First-principles data

Ni(001) on top of rutile-type GeO2(101) was studied in r²SCAN+rVV10 (remark: this method failed a lab check: a work of adhesion's change between two substrates), where its ideal work of separation equals 2.21 J/m2, its metal–substrate work of adhesion W_a (not exceeding 2σ_metal) equals 2.21 J/m2 and its Young–Dupré contact angle equals 104 degrees.
AcAs2Li3 (space group P-3m1, No. 164) was studied in SevenNet-l3i5 (machine-learned potential) (remark: without LO-TO splitting), where its highest Γ-point phonon frequency equals 316 cm⁻¹.
Within r²SCAN, BaReOs3Si4 (space group P1) is found to have a bulk modulus of 140 GPa.
antiperovskite CFe3Sn was studied in r²SCAN, where its Fe 3d electron count per atom (filled states) equals 6.7, its occupied Fe 3d band centre relative to E_F equals -2.98 eV, its Sn 5s electron count per atom (filled states) equals 1.4, its occupied Sn 5s band centre relative to E_F equals -9.11 eV, its Sn 5p electron count per atom (filled states) equals 3.0 and its occupied Sn 5p band centre relative to E_F equals -4.50 eV.
FH4NO4SSn (space group P21/c, No. 14) was studied in r²SCAN+rVV10, where its volume per atom equals 11.3 Å3/atom.
CaPbS4Sr2 (space group P2/m, No. 10) was studied in r²SCAN, where its calculated maximum gap around the Fermi energy equals 2.664 eV and its calculated HOMO-LUMO gap equals 2.664 eV.
B2NP (space group I-42d, No. 122) (uniaxial strain ∥ [100]: -1%) was studied in GFN1-xTB (tight binding), where its calculated direct band gap equals 2.974 eV.
Within r²SCAN, CuTc2U (space group P4/mmm, No. 123) is found to have a plasma frequency of 6.04 eV, a r.m.s. Fermi speed of 5.24 ×10⁵ m/s, a ρ_0λ product of 7.42 ×10⁻¹⁶ Ω m², a min. plasma freq. of 5.28 eV, a largest principal plasma frequency of 6.38 eV and a resistivity scaling figure of merit ρλ for the best axis of 6.33 ×10⁻¹⁶ Ω m².
CrMo4W5 (space group P4/mmm, No. 123) was studied in r²SCAN, where its real part of the dielectric function at 633 nm equals 2.8 and its absorptive part ε_2 of the complex permittivity for 633 nm light equals 23.
Within r²SCAN, WAs2 (tungsten diarsenide) (space group C2/m, No. 12) is found to have a partial DOS of W 5d states at E_F per eV and W atom of 0.65, a partial DOS of As 4s states at E_F per eV and As atom of 0.031 and a partial DOS of As 4p states at E_F per eV and As atom of 0.14.
Within r²SCAN+rVV10, chalcopyrite lithium indium diselenide is found to have a K/G of 2.45, a speed of longitudinal sound waves of 3.52 km/s, a shear sound velocity of 1.81 km/s, an average sound speed v_avg of 2.02 km/s, a Debye temperature (Θ_D) of 204 K and an amorphous limit of the lattice thermal conductivity of 0.45 W/mK. As measured, LiInSe2 (Pna21) has a Debye temperature of 265 K (calorimetric, adiabatic microcalorimetry from 2 K).
Within r²SCAN+U, Ca2MoO6U (space group R3, No. 146) is found to have an electron DOS mass m_de of 6.6 m_0, a N_c at 300 K of 4.2e+20 per cm³, an energy offset of the next same-spin conduction band of 0.03 eV, an energy distance to the bottom of the conduction band of opposite spin of 0.21 eV, a hole effective mass m_h* of 3.7 m_0 and a hole DOS mass m_dh of 7.6 m_0.